Computed values

Calculations on Ba3La4O9 [R3] with DFT-r2SCAN yield an ab-plane effective electron mass of 0.76 m₀ and an electron effective mass me* along the c direction of 0.66 m₀.

With LAK, we obtain for AlB2-type TiB2 [P6/mmm] an average volume per atom of 9 Å³/atom. In experiments on it, the volume is 8.59 Å³/atom (diffraction).